DFT results

tetragonal V7Ga (I4/mmm) by r²SCAN → cell volume per atom 13.7 A^3/atom
TaNO (C2/m) by r2SCAN+D3(BJ) → cell volume per atom 13.4 A^3/atom [lab value: volume = 13.51 Å³/atom (diffraction)]
La2ZnP (Cmcm) by r2SCAN+rVV10 → cell volume per atom 28.0 A^3/atom
monoclinic BaCaNi (C2/m) by r2SCAN+rVV10 → cell volume per atom 34.6 A^3/atom